Computed values

Compound; Symmetry; System; experiment; Theory; Volume per atom [Å³/atom]
monoclinic Zr₂NiSb; P2₁/m; -; -; r2SCAN; 20
tetragonal LaLiF₄; P4/mmm; -; -; PBEsol; 14
orthorhombic strontium orthogermanate (Sr₂GeO₄); Ama2; -; -; PBEsol; 15
baddeleyite-type NbNO; P21/c; -; volume 10.65 Å³/atom (diffraction); HSE06; 11
monoclinic CsLiGeSe₃; C2/m; -; -; r²SCAN+rVV10; 34
monoclinic CrTi₂HfC₂N₂; Cm; Cm ordering, 54% unlike pairs; -; PET-OMat-S (machine-learned potential); 10
rhombohedral YAl₃S₆; R-3m; -; -; r²SCAN+rVV10; 20
tetragonal NaLiBeGeSe₄; I-4; -0.5% axial strain in the [001] direction; -; r2SCAN; 23